Computed values

Task: estimate the GGA-PBEsol result for monoclinic RbAuBr₄ (space group P2₁/c).
Answer: volume 33.2 Å³ per atom
Experimentally, it has a volume of 33.87 Å³/atom (diffraction).

Q: What does revTPSS give for rhombohedral NaLaS₂ (space group R-3m)?
A: The volume is 25.5 Å³ per atom.

Task: estimate the r2SCAN meta-GGA result for cubic ScNi₂Ga (space group Fm-3m).
Answer: volume 13.4 Å³ per atom
When it is measured, the volume is 13.67 Å³/atom (diffraction).

Task: estimate the r2SCAN meta-GGA result for rhombohedral Li₃AgF₆ (space group R-3).
Answer: volume 11.0 Å³ per atom

Q: What does DFT-LDA give for cubic BaCd₃F₈ (space group Pm-3m)?
A: The volume is 13.9 Å³ per atom.

Task: estimate the r²SCAN+rVV10 result for rhombohedral Pb₃WO₆ (space group R3).
Answer: volume 15.3 Å³ per atom

Q: What does HSE06 hybrid DFT give for monoclinic InAl₃P₄ (space group Pm)?
A: The volume is 21.7 Å³ per atom.

Task: estimate the r2SCAN meta-GGA result for triclinic Li₆Zn₃P₄S₁₆ (space group P1).
Answer: volume 20.9 Å³ per atom

Q: What does r2SCAN meta-GGA give for LaMnO3 (space group R-3c)?
A: The volume is 12.0 Å³ per atom.
In experiments on it, the volume is 11.60 Å³/atom (diffraction).

Q: What does r²SCAN+U give for orthorhombic CoPt₂IrO₆ (space group Imma)?
A: The volume is 11.1 Å³ per atom.

Q: What does GFN1-xTB (tight binding) give for tetragonal InGaAl₂P₄ (space group I-42m)?
A: The volume is 22.7 Å³ per atom.

Q: What does r2SCAN meta-GGA give for alpha-MoB2 (space group P6/mmm)?
A: The volume is 8.7 Å³ per atom.
In experiments on it, the volume is 8.27 Å³/atom (diffraction).

Task: estimate the GGA-PBEsol result for marcasite FeS₂ (space group Pnnm).
Answer: volume 13.0 Å³ per atom
Measurements on it find a volume of 13.61 Å³/atom (diffraction).

Task: estimate the r²SCAN+D4 result for TeCl2F2 (space group P-421m).
Answer: volume 22.8 Å³ per atom

Q: What does r2SCAN meta-GGA give for alpha-NaNH₂ (space group Fddd)?
A: The volume is 11.2 Å³ per atom.
In experiments on it, the volume is 11.79 Å³/atom (diffraction).

Q: What does r2SCAN meta-GGA give for CaPd3Tl2 (space group P6mm)?
A: The volume is 21.4 Å³ per atom.

Task: estimate the r2SCAN meta-GGA result for hexagonal CsOs₃O₉ (space group P6/mmm).
Answer: volume 13.3 Å³ per atom

Task: estimate the GGA-PBEsol result for rock salt HfC (-1% equibiaxial strain in (001)).
Answer: volume 12.0 Å³ per atom

Task: estimate the PET-OMat-S (machine-learned potential) result for tetragonal TiMoGe₄ (space group P4/mmm).
Answer: volume 15.8 Å³ per atom

Q: What does GGA-PBE give for cubic LaGa₆ (space group Pm-3m)?
A: The volume is 29.7 Å³ per atom.

Task: estimate the GFN1-xTB (tight binding) result for trigonal B₂NP (space group P3m1) (-1.5% equibiaxial strain in (0001)).
Answer: volume 8.7 Å³ per atom

Q: What does GGA-PBE give for cubic PdAl₂ (space group Fm-3m)?
A: The volume is 17.5 Å³ per atom.

Q: What does optB86b-vdW give for IrSbTe (space group P213)?
A: The volume is 22.4 Å³ per atom.

Task: estimate the r2SCAN meta-GGA result for orthorhombic NaCaSbTe₃ (space group Imm2).
Answer: volume 31.9 Å³ per atom